{"compound": "TaCo2Al", "space_group": "P4/mmm", "method": "SevenNet-0 (machine-learned potential)", "elastic stiffness coefficient c44 [GPa]": 40.37, "isotropic Poisson ratio (VRH)": 0.407, "longitudinal wave velocity of the polycrystalline aggregate [km s⁻¹]": 4.761, "S-wave velocity of the polycrystalline material [km s⁻¹]": 1.883, "Debye temperature from elastic constants [K]": 270.1}
{"compound": "WIr2Ag", "space_group": "P4/mmm", "method": "PET-MAD-S 1.6 (machine-learned potential)", "elastic stiffness coefficient c44 [GPa]": 114.2, "isotropic Poisson ratio (VRH)": 0.304, "longitudinal wave velocity of the polycrystalline aggregate [km s⁻¹]": 4.130, "S-wave velocity of the polycrystalline material [km s⁻¹]": 2.192, "Debye temperature from elastic constants [K]": 293.2}
{"compound": "WSi", "space_group": "Pm-3m", "method": "DFT-PBEsol", "elastic stiffness coefficient c44 [GPa]": 99.18, "isotropic Poisson ratio (VRH)": 0.382, "longitudinal wave velocity of the polycrystalline aggregate [km s⁻¹]": 5.143, "S-wave velocity of the polycrystalline material [km s⁻¹]": 2.244, "Debye temperature from elastic constants [K]": 313.7}
{"compound": "MoNbAlC", "space_group": "P-6m2", "method": "SevenNet-l3i5 (machine-learned potential)", "elastic stiffness coefficient c44 [GPa]": 76.86, "isotropic Poisson ratio (VRH)": 0.320, "longitudinal wave velocity of the polycrystalline aggregate [km s⁻¹]": 6.056, "S-wave velocity of the polycrystalline material [km s⁻¹]": 3.114, "Debye temperature from elastic constants [K]": 427.9}
{"compound": "NbAs", "space_group": "P63/mmc", "observed": "NbAs (Weyl semimetal phase, I41md): Debye temperature = 450 K (single crystal, calorimetric, thermal relaxation calorimetry)", "method": "PET-MAD-S 1.6 (machine-learned potential)", "elastic stiffness coefficient c44 [GPa]": 98.33, "isotropic Poisson ratio (VRH)": 0.307, "longitudinal wave velocity of the polycrystalline aggregate [km s⁻¹]": 5.373, "S-wave velocity of the polycrystalline material [km s⁻¹]": 2.837, "Debye temperature from elastic constants [K]": 362.2}
{"compound": "cubic antiperovskite Ca₃NSb", "method": "DFT-PBEsol", "elastic stiffness coefficient c44 [GPa]": 52.24, "isotropic Poisson ratio (VRH)": 0.168, "longitudinal wave velocity of the polycrystalline aggregate [km s⁻¹]": 5.903, "S-wave velocity of the polycrystalline material [km s⁻¹]": 3.728, "Debye temperature from elastic constants [K]": 434.1}
{"compound": "L21 ScNi₂Ga", "method": "DFT-PBEsol", "elastic stiffness coefficient c44 [GPa]": 74.60, "isotropic Poisson ratio (VRH)": 0.336, "longitudinal wave velocity of the polycrystalline aggregate [km s⁻¹]": 5.505, "S-wave velocity of the polycrystalline material [km s⁻¹]": 2.734, "Debye temperature from elastic constants [K]": 386.1}
{"compound": "tetragonal SrBaHfSnO₆", "space_group": "P4/mmm", "system": "2:2 superlattice", "method": "MACE-MPA-0 (machine-learned potential)", "elastic stiffness coefficient c44 [GPa]": 81.52, "isotropic Poisson ratio (VRH)": 0.244, "longitudinal wave velocity of the polycrystalline aggregate [km s⁻¹]": 6.118, "S-wave velocity of the polycrystalline material [km s⁻¹]": 3.559, "Debye temperature from elastic constants [K]": 483.3}
{"compound": "trigonal Mg₃HgZn₂O₆", "space_group": "P3m1", "method": "MACE-MPA-0 (machine-learned potential)", "elastic stiffness coefficient c44 [GPa]": 21.42}
{"compound": "rhombohedral NbTiN₂", "space_group": "R3m", "method": "PET-MAD-S 1.6 (machine-learned potential)", "elastic stiffness coefficient c44 [GPa]": 44.27, "isotropic Poisson ratio (VRH)": 0.406, "longitudinal wave velocity of the polycrystalline aggregate [km s⁻¹]": 6.915, "S-wave velocity of the polycrystalline material [km s⁻¹]": 2.749, "Debye temperature from elastic constants [K]": 399.0}
{"compound": "rock-salt ScSe", "space_group": "Fm3̄m", "method": "DFT-PBEsol", "elastic stiffness coefficient c44 [GPa]": 23.30, "ħω_p (directional average) [eV]": 6.108, "directionally averaged resistivity–mean free path product [10⁻¹⁶ Ω m²]": 9.407, "isotropic Poisson ratio (VRH)": 0.294, "longitudinal wave velocity of the polycrystalline aggregate [km s⁻¹]": 5.343, "S-wave velocity of the polycrystalline material [km s⁻¹]": 2.884}
{"compound": "hexagonal AuAg₂Sn", "space_group": "P6̄m2", "method": "MACE-MPA-0 (machine-learned potential)", "elastic stiffness coefficient c44 [GPa]": 13.65, "isotropic Poisson ratio (VRH)": 0.410, "longitudinal wave velocity of the polycrystalline aggregate [km s⁻¹]": 2.753, "S-wave velocity of the polycrystalline material [km s⁻¹]": 1.077, "Debye temperature from elastic constants [K]": 133.4}
{"compound": "rock-salt CaSe", "method": "DFT-PBEsol", "elastic stiffness coefficient c44 [GPa]": 27.31, "isotropic Poisson ratio (VRH)": 0.227, "longitudinal wave velocity of the polycrystalline aggregate [km s⁻¹]": 5.023, "S-wave velocity of the polycrystalline material [km s⁻¹]": 2.984, "Debye temperature from elastic constants [K]": 335.4}
{"compound": "tetragonal NbZrTi₂N₄", "space_group": "P4/mmm", "method": "PET-OMat-S (machine-learned potential)", "elastic stiffness coefficient c44 [GPa]": 108.1, "isotropic Poisson ratio (VRH)": 0.273, "longitudinal wave velocity of the polycrystalline aggregate [km s⁻¹]": 8.315, "S-wave velocity of the polycrystalline material [km s⁻¹]": 4.645, "Debye temperature from elastic constants [K]": 698.0}
{"compound": "Mo3SnS8", "space_group": "P-6m2", "method": "PBE+D3(BJ)", "elastic stiffness coefficient c44 [GPa]": 11.37}
{"compound": "tetragonal HfTa₃C₄", "space_group": "P4/mmm", "method": "PET-MAD-S 1.6 (machine-learned potential)", "elastic stiffness coefficient c44 [GPa]": 97.22, "isotropic Poisson ratio (VRH)": 0.249, "longitudinal wave velocity of the polycrystalline aggregate [km s⁻¹]": 5.619, "S-wave velocity of the polycrystalline material [km s⁻¹]": 3.246, "Debye temperature from elastic constants [K]": 476.7}